Simulation summary

Task: estimate the PBE result for orthorhombic yttrium orthoborate (YBO3) (space group Pnma, No. 62).
Answer: density 4.48 g/cm³, energy above competing phases 70 meV/atom and cohesive energy 7.01 eV/atom

Task: estimate the HSE06 result for BiScTe3 (space group R3m).
Answer: computed least direct gap 1.32 eV

Task: estimate the r2SCAN+U result for FeCl2F (space group C2/c).
Answer: volume 20 Å³/atom

Q: What does PBEsol+DMFT at 600 K, paramagnetic give for trigonal BaMnO2 (space group P3_121, No. 152) (double counting: following, kelvin: 600)?
A: The gap of the paramagnet by DMFT is 2.5 eV, the paramagnet's largest lasting local moment along one axis by DMFT is 4.7 μB and the largest instantaneous local moment along one axis by DMFT is 4.77 μB.

Task: estimate the r2SCAN result for orthorhombic W2IrB2 (space group Cmmm, No. 65).
Answer: density 17.09 g/cm³, energy above competing phases 119 meV/atom, cohesive energy 7.35 eV/atom and states at Fermi level 0.47 per eV per atom

Task: estimate the r2SCAN result for Ba2HfSi2O8 (space group P4bm).
Answer: magnetic moment 0.0 μB/atom

Task: estimate the LAK result for Ti (space group P6/mmm) (at 6 GPa).
Answer: mean Fermi velocity 2.123 10⁵ m/s

Q: What does HSE06@PBE give for cubic digold sulfide (Au2S) (space group Pn-3m, No. 224) (+2% biaxial strain in the (001) plane)?
A: The computed smallest direct gap is 2.382 eV.

Q: What does r2SCAN give for trigonal Co5Mo7N12 (space group P-31m, No. 162)?
A: The density is 8.13 g/cm³, the cohesive energy is 5.39 eV/atom and the states at Fermi level is 0.107 per eV per atom.

Q: What does r2SCAN give for trigonal KNb3S6 (space group P-3m1, No. 164)?
A: The highest plasma frequency of any direction is 2.58 eV, the plasma frequency along a is 2.58 eV, the plasma frequency along b is 2.58 eV, the root-mean-square Fermi velocity is 3.34 10⁵ m/s, the resistivity times mean free path is 42.7 10⁻¹⁶ Ω m² and the resistivity times mean free path, along the best axis is 28.6 10⁻¹⁶ Ω m².

Q: What does LDA give for NaCl-type strontium monosulfide?
A: The volume is 26 Å³/atom.
In experiments on SrS (Fm-3m), the volume is 27.27 Å³/atom (diffraction).

Task: estimate the HSE06+D3 result for hexagonal Rb3Fe2Cl9 (space group P6_3mc, No. 186).
Answer: computed least direct gap 3.02 eV and density 3.23 g/cm³

Q: What does PBEsol give for w-boron nitride (-3.6% biaxial strain in the (10-10) plane)?
A: The longitudinal speed of sound in a polycrystal is 16.83 km/s, the transverse speed of sound in a polycrystal is 10.73 km/s and the elastic Debye temperature is 1988 K.
In the lab, unstrained BN (w-BN (wurtzite), P63mc) shows a Debye temperature of 1460 K. In the lab, unstrained BN (wurtzite, P63mc) shows a longitudinal speed of sound of 16000 m/s (orientational average, inelastic X-ray scattering) and a transverse speed of sound of 11450 m/s (orientational average, inelastic X-ray scattering).

Task: estimate the PBEsol result for L12 Pt3Sn (space group Pm-3m) (at 4 GPa) (remark: doubtful).
Answer: electron-phonon coupling constant λ 0.247

Task: estimate the HSE06 result for orthorhombic SnSO5 (space group Pnma, No. 62).
Answer: computed smallest direct gap 2.022 eV

Task: estimate the optB86b-vdW result for Pb2HgBr6 (space group P-31m).
Answer: magnetic moment 0.0 μB/atom

Q: What does PBE give for 3R-copper indium oxide (+0.8% biaxial strain in the (10-10) plane)?
A: The energy relative to the unstrained cell is 1.275 meV/atom and the mean in-plane stress, positive in tension is 1.927 GPa.

Task: estimate the PBEsol+DMFT at 600 K, paramagnetic result for monoclinic Li2FeO3 (space group Cc, No. 9) (double counting: following, kelvin: 600).
Answer: paramagnet's gap by DMFT 0.9 eV and largest instantaneous local moment along one axis by DMFT 3.92 μB

Q: What does r2SCAN give for NdScNiAs2 (space group P63mc) (remark: 4f levels left out)?
A: The computed band gap is 0.0 eV.

Task: estimate the r2SCAN result for rhombohedral LiIn2SbO6 (space group R3, No. 146).
Answer: density 6.36 g/cm³, energy above competing phases 51 meV/atom and cohesive energy 4.41 eV/atom

Q: What does LDA give for tetragonal Ga3As2Sb (space group I-4m2, No. 119)?
A: The formation energy is -0.2 eV/atom.

Task: estimate the r2SCAN result for B3 zinc monoxide (at 9 GPa).
Answer: volume 11 Å³/atom
Experiment gives ZnO (P63mc) at ambient pressure a volume of 11.90 Å³/atom (293 K, diffraction).

Task: estimate the r2SCAN+rVV10 result for hexagonal Yb3Si5(10-10) surface (space group P-62m, No. 189).
Answer: surface energy 1.3 J/m2

Q: What does r2SCAN give for monoclinic AgHfF6 (space group C2/m, No. 12)?
A: The largest atomic moment is 0.65 μB.

Task: estimate the r2SCAN result for Cs2(NO3)F (space group Cm).
Answer: density 3.70 g/cm³, energy above competing phases 45 meV/atom and cohesive energy 3.76 eV/atom

Task: estimate the r2SCAN result for tetragonal Cu2MnVS4 (space group P-42m, No. 111).
Answer: magnetic moment 0.0 μB/atom

Q: What does HSE06 give for hexagonal YHSe (space group P-6m2, No. 187)?
A: The computed least direct gap is 2.74 eV.

Task: estimate the r2SCAN+rVV10 result for tetragonal PbAl2S4 (space group I4, No. 79).
Answer: formation energy -1.1 eV/atom

Q: What does r2SCAN give for tetragonal indium monobismuthide (InBi) (space group P4/nmm, No. 129)?
A: The resistivity at 300 K is 48 μΩ cm.
Measurements on it find a resistivity of 100 μΩ cm.

Q: What does PBEsol give for Heusler ZrNi2Al?
A: The density of states within about 0.2 eV of the Fermi level is 0.800 states/eV per atom and the mean Fermi velocity is 3.504 10⁵ m/s.

Q: What does r2SCAN+rVV10 give for Hf5Sn2S12 (space group C2/m)?
A: The formation energy is -1.5 eV/atom.

Q: What does r2SCAN+rVV10 give for trigonal nickel thiogallate (NiGa2S4) (space group P-3m1, No. 164)?
A: The density is 3.99 g/cm³.